DFT results

Within r2SCAN, MgSe2 [Pnnm] (at 300 kelvin) is found to have a 50% thermal conductivity accumulation frequency at 100 nm grain size of 70 cm-1 and a 90% thermal conductivity accumulation frequency at 100 nm grain size of 115 cm-1.
LaRhIrSi2 [I-4m2] was studied in r2SCAN, where its L* equals 72, its color coordinate a* equals 1, its CIELAB b* (+ yellow, − blue) equals 3 and its CIELAB chroma equals 3.
Within r2SCAN, MgFeRuP2 [I-4m2] (remark: The state that began with all its spins parallel has lost its moments, and lies 21 meV per spin above this order in r2SCAN, which is far less than parallel spins do in the model. So its spins don't follow the model, and none of these values can be relied on) is found to have a θ_CW of -278 K.
Experimentally, BaMn2P2 (I4/mmm) has an ordered moment of 4.2 μB (ThCr2Si2-type tetragonal, powder, for Mn, neutron diffraction). BaMn2P2 [I4/mmm] was studied in vdW-DF2, where its μ_spin(Mn) equals 3.17 μB.
Within r2SCAN + spin-orbit coupling, Zr5Fe4Co [P4/mmm] is found to have an orbital moment μ_L of Co for b-axis magnetisation of 0.050 μB and a local orbital moment on Co for spin quantisation along the c axis of 0.048 μB.
Within r2SCAN+U+rVV10, NiSe2O5 [C2/c] is found to have a θ_CW of -11 K.
La4MgAg [P4/mmm] was studied in r2SCAN, where its L* equals 84, its color coordinate a* equals -1, its CIELAB b* (+ yellow, − blue) equals 3 and its CIELAB chroma equals 3.
Cu2HgSnTeSe3 [Cm] was studied in r2SCAN + spin-orbit coupling (remark: The undoped crystal's own electrons and holes change the coefficient by 10 μV/K or more up to 10²⁰ per cm³ at 300 K, up to 10²⁰ at 600 K and up to 10²⁰ at 900 K, and the second set's often at heavier doping and lower temperature too. Those values, of which some even have their sign reversed, hang on the overlap, and on giving electrons and holes the same relaxation time. r2SCAN can close a real gap), where its Seebeck coefficient α at 300 K without doping equals -24 uV/K, its Seebeck coefficient α at 600 K without doping equals -41 uV/K and its Seebeck coefficient α at 900 K without doping equals -45 uV/K.
an Ag(111) [Fm-3m] contact to Zn3P2(101) [P42/nmc], coincidence cell 3 was studied in r2SCAN+rVV10 with HSE06 band edges (remark: this method failed a lab check: a barrier's change between two metals on one substrate), where its n-type barrier height equals 0.585 eV and its p-type barrier height equals 0.587 eV.
Within HSE06, Pb2TeO6 [P-31c] is found to have a theoretical direct band gap of 2.65 eV, a theoretical E_g^SOC of 2.15 eV and a theoretical SOC-corrected minimum direct gap of 2.61 eV.
Ca2Cu6As5 [I4/mmm] was studied in r2SCAN, where its EFG V_zz (Ca) equals -0.03 ×10²¹ V/m².
Hf3Zr7 [Immm] was studied in r2SCAN, where its ρλ along the worst axis equals 16.2 ×10⁻¹⁶ Ω m².
Pb2SnCdTe4 [R-3m] was studied in r2SCAN, where its enthalpy of formation equals -0.42 eV/atom.
Within HSE06, KTlH2F4 [I422] is found to have a volume of 15.1 Å³/atom.
Within r2SCAN+rVV10, Hg3SbBr2Cl [Pm] is found to have a volume of 32.5 Å³/atom.
Ba5GeBr5 [C2/m] was studied in r2SCAN+rVV10, where its volume-normalized absorption cross section of a small nanosphere in water (400–700 nm) equals 15 μm²/μm³ and its volume-normalized absorption cross section of a small nanosphere in water (700–1350 nm) equals 9.1 μm²/μm³.
Within r2SCAN, CaLaRh2N2 [P-4m2] is found to have a wavelength of the reflectance dip of 590 nm and a R_min at the reflectivity dip of 48 %.
Within PBEsol+DMFT, the (110) facet of CoPtNi3 [I4mm] (3.6 Å thick) is found to have a largest screened d-shell local moment in the paramagnetic phase of 1.678 μB and a maximum instantaneous local moment of a d shell of 1.890 μB.
Within r2SCAN, Y2Zn2GeSi [Pmmn] is found to have an EFG V_zz (Si) of -0.21 ×10²¹ V/m² and a η_Q(Si) of 0.48.
TiP2O7 [Pc] was studied in r2SCAN+rVV10, where its volume equals 13.2 Å³/atom.
Sc3SbSe2 [R-3m] was studied in r2SCAN, where its B_0 equals 79 GPa.
Within LDA, SrMg2N2 [P-3m1] (uniaxial strain ε = +1.5% along [1-100]) is found to have a theoretical band gap E_g of 1.78 eV.
Pm-3m TmAu(110) on P42/mnm MgSb2O6(001) was studied in r2SCAN+rVV10 with HSE06 band edges (remark: this method failed a lab check: a barrier's change between two metals on one substrate; 4f levels left out), where its n-type barrier height equals 0.195 eV and its p-type barrier height equals 3.08 eV.
Within r2SCAN, BaMg5As4 [P-3m1] is found to have an rms vibrational amplitude of barium in the c direction at 298 K of 0.099 angstrom, a √⟨u_⊥c²⟩ of Ba at 298 K of 0.096 angstrom, an rms vibrational amplitude of magnesium in the c direction at 298 K of 0.112 angstrom, a √⟨u_⊥c²⟩ of Mg at 298 K of 0.117 angstrom, an rms vibrational amplitude of arsenic in the c direction at 298 K of 0.092 angstrom and a √⟨u_⊥c²⟩ of As at 298 K of 0.093 angstrom.